Calculated properties

Q: What does r2SCAN+rVV10 give for BaSr2SnCl8 (Pmmm)?
A: The E_form is -2.50 eV atom⁻¹.

Task: estimate the r2SCAN+SOC result for Al5AsSb4 (R3m).
Answer: E_form -0.31 eV atom⁻¹

Q: What does r2SCAN+U give for cubic Cl₆K₂Mn (Fm-3m)?
A: The E_form is -1.62 eV atom⁻¹.

Task: estimate the r2SCAN+rVV10 result for K2P3 (Fddd).
Answer: E_form -0.56 eV atom⁻¹

Task: estimate the PBEsol result for hexagonal ordered ZrSb₀.₅P₀.₅ (P6₃/mmc).
Answer: E_form -1.23 eV atom⁻¹

Task: estimate the r2SCAN result for cubic CuInNiZr (F-43m).
Answer: E_form -0.38 eV atom⁻¹

Task: estimate the r2SCAN result for tetragonal Ge₄La₂MnZn₃ (P-4m2).
Answer: E_form -0.53 eV atom⁻¹

Task: estimate the optB88-vdW result for monoclinic Na₂O₁₃Ti₆ (C2/m).
Answer: E_form -3.16 eV atom⁻¹
In the lab, it shows a formation enthalpy of -6320 kJ/mol (powder, 298.15 K, hydrofluoric acid solution calorimetry).

Q: What does r2SCAN give for orthorhombic HfSe (Pnma)?
A: The E_form is -1.25 eV atom⁻¹.

Q: What does r2SCAN give for orthorhombic ordered PbSe₀.₅Te₀.₅ (Pmmn)?
A: The E_form is -0.58 eV atom⁻¹.

Q: What does r2SCAN give for cubic AuMgPdZr (F-43m)?
A: The E_form is -0.66 eV atom⁻¹.

Task: estimate the PBEsol result for rhombohedral Al₇AsP₂Sb₄ (R3m).
Answer: E_form -0.22 eV atom⁻¹

Q: What does r2SCAN give for orthorhombic C₇RuSi₄V₂₀ (Cmm2)?
A: The E_form is -0.47 eV atom⁻¹.

Q: What does revTPSS give for triclinic Ga₂S₃Sb₂Se₂Te (P1) (remark: doubtful: it includes the strain energy of another functional's geometry)?
A: The E_form is -0.33 eV atom⁻¹.

Q: What does r2SCAN give for monoclinic Al₂O₅Si (C2)?
A: The E_form is -2.96 eV atom⁻¹.
When Al2O5Si (sillimanite, Pnma) is measured, the formation enthalpy is -2587.8 kJ/mol, or -3.3525 eV/atom (298 K).

Task: estimate the MACE-MPA-0 (machine-learned potential) result for Nb4Rh4SbP3 (P-43m).
Answer: E_form -0.34 eV atom⁻¹

Task: estimate the r2SCAN result for a random alloy of La3Ir0.25Nb0.75O7 (Cmcm).
Answer: E_form -3.40 eV atom⁻¹

Q: What does optB88-vdW give for monoclinic C₃N₆Y₂ (C2/m) (remark: doubtful: it includes the strain energy of another functional's geometry)?
A: The E_form is -0.97 eV atom⁻¹.

Q: What does r2SCAN give for Y3IrGa3Sn2 (P-62m)?
A: The E_form is -0.79 eV atom⁻¹.

Q: What does r2SCAN give for cubic CoMgRuSi (F-43m)?
A: The E_form is -0.30 eV atom⁻¹.

Q: What does r2SCAN+U give for NaLiPuBr6 (P-31c)?
A: The E_form is -1.68 eV atom⁻¹.

Q: What does HSE06 give for tetragonal Pb₂SnSrTe₄ (P4/mmm)?
A: The E_form is -0.78 eV atom⁻¹.

Task: estimate the r2SCAN result for orthorhombic Mo₅Ta₆W (Immm).
Answer: E_form -0.18 eV atom⁻¹

Task: estimate the r2SCAN result for Heusler Ni2NbGa (Fm-3m).
Answer: E_form -0.36 eV atom⁻¹